Simulation summary

## NiSeO₃·H₂O [Ama2, orthorhombic]
r²SCAN+U results
ρ_calc: 3.79 g cm⁻³
E_hull (compound itself excluded from the hull): -1 meV/atom

## Ba₄Fe₂S₄I₅ [I4/m, tetragonal]
PBE results
ρ_calc: 4.76 g cm⁻³
E_hull (compound itself excluded from the hull): -14 meV/atom
E_coh: 3.92 eV per atom

## CaAg [P4/mmm, tetragonal]
PBE results
DOS near E_F (about ±0.4 eV): 0.685 states/eV per atom
Drude plasma energy ħω_p averaged over directions: 6.320 eV
intraband plasma energy for polarisation parallel to the basal plane: 6.325 eV
ħω_p,c: 6.309 eV
orientation-averaged ρλ product: 9.405 10⁻¹⁶ Ω m²
basal-plane resistivity scaling figure of merit (ρ_0λ): 9.400 10⁻¹⁶ Ω m²

## EuIr₂Ge₂ [I4/mmm, tetragonal]
r2SCAN results
ρ_calc: 12.34 g cm⁻³
E_hull (compound itself excluded from the hull): -107 meV/atom
E_coh: 5.62 eV per atom
DOS at E_F: 0.47 per eV per atom

## GeAs4Te7 [P-1]
rev-vdW-DF2 results
magnetization M: 0.0 μ_B/atom

## HeSiO₂ [Ima2, orthorhombic]
PBE0 results
magnetization M: 0.0 μ_B/atom

## Fe₄SiO₅(PO₄)F [P2/m, monoclinic]
r²SCAN+U results
magnetization M: 0.0 μ_B/atom

## PbZrS₃ [Pnma, orthorhombic], gap: HSE06, wavelength: 589, thickness: 500
r²SCAN with independent particles and HSE06's gap, where absorption reaches 1 per μm results
remark: by direct transitions alone, 0.40 eV above the indirect gap
E(α = 1 μm⁻¹): 1.89 eV

## GeNH [P4̄3m, cubic]
HSE06 results
computed lowest direct bandgap: 2.60 eV

## TaC, (001) film, about 11 Å thick, with Ti for the outermost Ta
BLYP results
DOS near E_F (about ±0.2 eV): 0.413 states/eV per atom

## Li₁₆Sr₆AgSi₆ [Fm3̄m, cubic]
r2SCAN results
magnetization M: 0.0 μ_B/atom

## Hf₄In₃ [P6/mmm, hexagonal]
PBEsol results
PBEsol temperature derivative of pressure at constant volume and 300 K: 3.36 MPa/K

## Th₂SnPo [R3̄m, rhombohedral]
r²SCAN with the coupling to phonons results
r2SCAN Sommerfeld coefficient: 6.66 mJ/(mol K²)

## NaHoTi₂O₆ [Pmc2₁, orthorhombic]
HSE06 results
remark: 4f levels left out
computed band gap: 4.5 eV

## Ti₃Fe₅Si₂ [P4/mbm, tetragonal]
r2SCAN results
ρ_calc: 6.17 g cm⁻³
E_hull (compound itself excluded from the hull): 245 meV/atom
E_coh: 4.93 eV per atom
DOS at E_F: 0.74 per eV per atom

## YbAuBi [P6₃mc, hexagonal]
r2SCAN results
atomic volume: 26 Å^3/atom
expt.: YbAuBi (F-43m): volume = 26.74 Å³/atom (diffraction)

## ScAlP₂ [P4̄m2, tetragonal]
PBEsol results
directional harmonic mean hole mass ⟨1/m_h*⟩⁻¹: 0.924 m₀
Hill shear modulus: 10.17 GPa
Young's modulus E in the Hill approximation: 29.17 GPa
second-order elastic constant C11: 113.8 GPa
second-order elastic constant C12: 39.62 GPa

## TiMo [Pm-3m]
PET-OMat-S (machine-learned potential) results
heat of formation: 0.0 eV per atom

## Ti₆PbBi [Pm3̄, cubic]
PBEsol results
ρ_calc: 8.15 g cm⁻³
DOS at E_F: 1.88 per eV per atom

## KInI₂ [P4/mmm, tetragonal]
r2SCAN results
atomic volume: 43 Å^3/atom

## Ag₃F₈ [P1̄, triclinic]
HSE06 results
computed lowest direct bandgap: 2.53 eV
ρ_calc: 4.31 g cm⁻³

## RbNbB2O6 [Cc]
r2SCAN results
ρ_calc: 3.54 g cm⁻³
E_hull (compound itself excluded from the hull): -10 meV/atom
E_coh: 6.34 eV per atom

## Tl₂ZnGeSe₄ [I4̄2m, tetragonal]
HSE06 results
computed lowest direct bandgap: 0.92 eV

## TiRe₂Si [Fm3̄m, cubic]
PBE results
heat of formation: -0.3 eV per atom

## ordered Mg₀.₅Zn₀.₅O [P3m1, trigonal], -1.5% equibiaxial strain in (0001)
LDA results
E_strain: 3.684 meV/atom
average in-plane stress (tensile positive): -3.301 GPa

## Lu₂InGa₃O₉ [P6₃cm, hexagonal]
r²SCAN, averaged at 300 K results
average hole effective mass: 4.48 m₀

## InNbO₄ [P2/c, monoclinic]
HSE06 results
computed lowest direct bandgap: 4.94 eV

## TiAgAl₂ [P4/mmm, tetragonal]
PBE results
lowest ω_opt(Γ) (< 0 if imaginary): 87.18 cm^-1

## Ge2SSe [Pmc21], sheet, 1 layer
LDA results
cleavage energy E_cl: 0.5 J/m²

## KAg₃S₂ [P3̄m1, trigonal]
HSE06 results
Heyd–Scuseria–Ernzerhof (HSE06) bulk modulus B: 10 GPa
modulus of rigidity from HSE06: 4 GPa
Young's modulus E from the HSE06 hybrid functional: 11 GPa

## chalcopyrite CdSnAs₂
HSE06 results
computed lowest direct bandgap: 0.28 eV
expt.: band gap = 0.26 eV (chalcopyrite)

## orthorhombic PdS₂
r²SCAN+rVV10 results
ρ_calc: 4.95 g cm⁻³
E_hull (compound itself excluded from the hull): -30 meV/atom
E_coh: 3.88 eV per atom
expt.: density = 4.71 g/cm³ (orthorhombic)